| Compound | Symmetry | Case | measured | Functional | Remark | Result |
|---|---|---|---|---|---|---|
| Li2Si2O5 | Ccc2 | - | - | r²SCAN | - | static dielectric constant κ 4.9 |
| IrCoNi2Al4 | R-3m | palladium replacing iridium (Pd_{Ir}), site fraction 1/4 | - | r²SCAN | - | lattice constant a 4.113 Å; c 20.16 Å; avg. dopant–NN distance (14 neighbors) 2.713 Å; relative change in mean atomic volume 0.130 % |
| BaLaCu2O6 | Fm-3m | - | - | r²SCAN | - | lowest principal plasma energy 4.47 eV; ωp,mid/ωp,max (principal values) 1; solar absorptance of a flat surface 38 %; T_vis (daylight, 10 nm thick film) 49 %; plasmonic quality factor −ε1/ε2 at 633 nm 0.57; reflectivity R(λ = 633 nm) 56 % |
| Ti2CoIr2PdAl2 | P-4m2 | - | - | r²SCAN | - | bulk modulus B0 209 GPa |
| FeNiSi2 | Cm | - | - | r²SCAN | - | bulk modulus B0 208 GPa |
| Cs2IrCl5F | I4mm | - | - | r2SCAN+rVV10 shifted to the HSE06 gap | - | calculated optical absorption onset relative to Eg 0.05 eV; optical absorption edge at 10 μm⁻¹ (direct transitions only) 1.59 eV; optical absorption coefficient for vertical transitions at a wavelength of 589 nm 0.062 per μm; ideal solar cell efficiency η (thickness L = 0.5 μm, direct absorption) 14.4 % |
| AuSn | Fddd | - | - | r²SCAN | elastically unstable | C44 -0.1 GPa; C55 -0.7 GPa; C66 34.2 GPa |
| Rb2Sn2O3 | R-3m | - | - | HSE | - | calculated direct band gap 1.65 eV; calculated Eg (with SOC) 1.55 eV |
| C24H18Cl4Mn2N12 | P-1 | - | - | r2SCAN+rVV10 | - | enthalpy of formation -0.12 eV per atom |
| AuVO2 | R-3m | under 15 GPa | - | GGA-PBEsol | - | mean atomic volume 10.6 Å³ per atom |
| Mg2Rh5BeB2 | P4/mbm | - | - | r²SCAN | - | Rh 4d partial density of states at the Fermi level per eV per Rh atom 0.37; B 2p partial density of states at the Fermi level per eV per B atom 0.15 |
| ZnSb2F12 | P-1 | - | - | r2SCAN+rVV10 | - | energy above hull (E_hull) 0.0 meV/atom; cohesive energy 3.73 eV per atom; calculated density 4.67 g/cm³; formation energy E_f calculated with spin–orbit coupling (SOC) -2.528 eV per atom |
| Zr6C2NS3 | C2/m | - | - | r²SCAN | - | electronic density of states at the Fermi level N(EF) 0.50 per eV per atom |
| Cr7S8 | C2/m | - | - | MACE-MPA-0 (machine-learned potential) | not the ground state | enthalpy of formation -0.58 eV per atom |
| HfTi4Mo3Si8 | Pmm2 | carbon replacing silicon (C_{Si}) (site 2 of 4), site fraction 1/16 | - | r²SCAN | - | lattice constant a 3.398 Å; lattice parameter b 7.431 Å; c 9.487 Å; avg. dopant–NN distance (12 neighbors) 2.741 Å; relative change in mean atomic volume -0.308 % |
| Sb3AsS6 | Cmc21 | - | - | r2SCAN and r2SCAN+rVV10 | - | refractive index for polarisation parallel to the a-axis 2.896; refractive index for light polarized along the b axis 2.902; refractive index for polarisation parallel to the c-axis 2.847 |
| rhombohedral LaAlO3 | R-3c | - | C33 411 GPa (Brillouin scattering and ultrasound), C44 121 GPa (Brillouin scattering and ultrasound), C66 93 GPa (Brillouin scattering and ultrasound) | r2SCAN+D4 | - | elastic stiffness coefficient c33 413 GPa; elastic stiffness coefficient c44 125 GPa; elastic stiffness coefficient c66 109 GPa |
| ZrOS | P213 | interstitial O | - | HSE | further charges may be stable | (2+/0) defect level above the top of the valence band 0.56 eV; (2+/0) defect level below the bottom of the conduction band 2.98 eV; (0/2-) defect level above the top of the valence band 2.91 eV; (0/2-) defect level below the bottom of the conduction band 0.63 eV |
| RbBaHgSb | F-43m | - | - | GGA-PBEsol | - | hole effective mass (harmonic mean over directions) 0.378 m₀; Hill shear modulus 15.21 GPa; Young's modulus E in the Hill approximation 37.87 GPa; elastic stiffness coefficient c11 39.69 GPa; elastic stiffness coefficient c12 17.20 GPa |
| ζ-Mn2N | Pbcn | - | ordered moment 1.4 μB (ξ-Fe2N type, for Mn, 230 K, neutron diffraction) | LDA | - | electronic DOS in a window of about ±0.4 eV centered on the Fermi energy 0.690 states/eV per atom; spin polarization near the Fermi level 4.77 %; highest spin moment of any atom 2.274 Bohr magnetons |
| K3ZnH5 | I4/mcm | - | - | r²SCAN | - | number of 3p electrons per potassium atom in filled states 6.0; occupied K 3p band centre relative to the VBM -13.06 eV; number of 3d electrons per zinc atom in filled states 10; occupied Zn 3d band centre relative to the VBM -5.47 eV; number of 1s electrons per hydrogen atom in filled states 1.6; occupied H 1s band centre relative to the VBM -1.48 eV |
| La2Ru | P42/mnm | - | - | r²SCAN | - | La 5d partial density of states at the Fermi level per eV per La atom 0.34; La 4f partial density of states at the Fermi level per eV per La atom 0.033; Ru 4d partial density of states at the Fermi level per eV per Ru atom 0.15 |
| Pb2O3 | Cmcm | - | - | r2SCAN+rVV10 | - | distance between the nearest lead and oxygen atoms 2.20 Å |
| LaRuGe | P4/nmm | neutral hydrogen at an interstitial site (H_{i}), 24-atom simulation cell, with respect to the elemental phases | - | r²SCAN | - | defect formation energy -0.67 eV |
| (SiO2)0.667(B2O3)0.167(K2O)0.167 glass | - | - | - | r2SCAN+rVV10 | a learned potential made the glass | average Born effective charge of B 2.08 e; average Born effective charge of K 1.17 e; average Born effective charge of O -1.57 e; average Born effective charge of Si 3.08 e |
| Ag2TeO4 | Fddd | - | - | r²SCAN | - | reflectivity at 450 nm 17 %; reflectivity at 550 nm 20 %; reflectivity at 633 nm 19 %; reflectivity at 650 nm 19 % |
| Ag5InSn | P4/mmm | germanium replacing tin (Ge_{Sn}), site fraction 1/4 | - | PET-OMat-S (machine-learned potential) | doubtful: it relaxed to a cell whose proportions differ from the given one's by over 8% | energy of substitution 0.42 eV |
| Ni6GaGe | P4/mmm | - | - | r²SCAN | - | L* 87; CIE 1976 a* coordinate -3; colour coordinate b* 7; CIELAB chroma C* 7 |
| Ca2Ni3CuSb4 | P-4m2 | - | - | r²SCAN | - | ε2^inter(0.5 eV) 61; ε2^inter(0.75 eV) 38; ε2^inter(1 eV) 25; ε2^inter(1.25 eV) 15; ε2^inter(1.5 eV) 10; ε2^inter(2 eV) 7.0 |
| K6Br5Cl | C2/m | - | - | r2SCAN+rVV10 | - | energy separation ΔE to the next valence band 0.00 eV |
| C6H10NNaO9S | P-1 | - | - | r2SCAN+rVV10 | - | energy above hull (E_hull) 244 meV/atom; cohesive energy 4.48 eV per atom; calculated density 1.90 g/cm³ |
| Sc3MnPd2 | Pmmm | - | - | r²SCAN | - | magnetization 0.33 T; spin polarization P at the Fermi energy -8 % |